{"compound": "Sc2Zn", "space_group": "I4/mmm", "method": "r²SCAN", "lattice constant a [Å]": 3.290, "lattice constant c [Å]": 11.56, "density [g/cm³]": 4.119, "mean distance to the nearest neighbour [Å]": 2.869, "shortest distance between two atoms [Å]": 2.869}
{"compound": "monoclinic YCd4O(BO3)3", "space_group": "Cm", "method": "r²SCAN", "lattice constant a [Å]": 7.924, "lattice constant b [Å]": 15.726, "lattice constant c [Å]": 3.491, "cell angle β [degrees]": 99.99}
{"compound": "monoclinic ordered Ge0.625Si0.375", "space_group": "Cm", "system": "-2% equibiaxial strain in (010)", "method": "HSE", "lattice constant a [Å]": 12.83, "lattice constant b [Å]": 3.987, "lattice constant c [Å]": 6.701, "density [g/cm³]": 4.401, "mean distance to the nearest neighbour [Å]": 2.374, "shortest distance from Si to its first shell of neighbours [Å]": 2.361}
{"compound": "tetragonal rubidium zinc tin telluride Rb2ZnSnTe4", "space_group": "I-42m", "method": "r²SCAN", "lattice constant a [Å]": 8.924, "lattice constant c [Å]": 7.233, "density [g/cm³]": 4.990, "mean distance to the nearest neighbour [Å]": 2.951, "mean distance from Rb to its 10 nearest neighbours [Å]": 3.760}
{"compound": "Mg2Zn6S5Se3", "space_group": "P3m1", "system": "Cu substituting for Zn (site 3 of 6), 1 in 18", "method": "r²SCAN", "lattice constant a [Å]": 3.916, "lattice constant c [Å]": 25.79, "mean distance from the doped site to its 4 nearest neighbours [Å]": 2.352, "change in volume per atom [%]": -0.469}
{"compound": "In3GaAl2Sb6", "space_group": "Pmm2", "system": "P substituting for Sb (site 3 of 4), 1 in 24", "method": "r²SCAN", "lattice constant a [Å]": 4.469, "lattice constant b [Å]": 13.41, "lattice constant c [Å]": 6.333, "mean distance from the doped site to its 4 nearest neighbours [Å]": 2.527, "change in volume per atom [%]": -1.394}
{"compound": "monoclinic ScSbO4", "space_group": "C2/c", "method": "r²SCAN", "lattice constant a [Å]": 6.745, "lattice constant b [Å]": 10.66, "lattice constant c [Å]": 4.924}
{"compound": "tetragonal intermetallic Ti3Co2Cu2", "space_group": "I4/mmm", "system": "3 GPa", "method": "r²SCAN", "lattice constant a [Å]": 3.020, "lattice constant c [Å]": 20.19, "density [g/cm³]": 7.009, "mean distance to the nearest neighbour [Å]": 2.539}
{"compound": "orthorhombic intermetallic Pt2Ag5Au5", "space_group": "Pmmm", "system": "+2% [010] uniaxial strain", "method": "r²SCAN", "lattice constant a [Å]": 4.008, "lattice constant b [Å]": 4.201, "lattice constant c [Å]": 12.15, "density [g/cm³]": 15.53, "mean distance to the nearest neighbour [Å]": 2.837, "shortest distance from Au to its first shell of neighbours [Å]": 2.801}
{"compound": "monoclinic hafnium niobium molybdenum carbide HfNb2MoC4", "space_group": "C2/m", "method": "r²SCAN", "lattice constant a [Å]": 10.50, "lattice constant b [Å]": 3.166, "lattice constant c [Å]": 5.513, "density [g/cm³]": 9.354, "mean distance to the nearest neighbour [Å]": 2.214, "β of the conventional cell [°]": 100.0}
{"compound": "orthorhombic ordered Cd0.75Zn0.25S0.5Se0.5", "space_group": "Cmm2", "method": "r²SCAN", "lattice constant a [Å]": 8.290, "lattice constant b [Å]": 8.352, "lattice constant c [Å]": 5.880}
{"compound": "orthorhombic C14H8Se2", "space_group": "Pbca", "system": "2 GPa", "method": "HSE06+D3", "lattice constant a [Å]": 6.330, "lattice constant b [Å]": 8.647, "lattice constant c [Å]": 18.08, "density [g/cm³]": 2.243, "mean distance to the nearest neighbour [Å]": 1.225, "shortest distance from Se to its first shell of neighbours [Å]": 1.866, "experimental value": "C14H8Se2 (Pbca): a = 6.542, b = 9.1, c = 19.268 Å (293 K, diffraction, on the paper's own axes)"}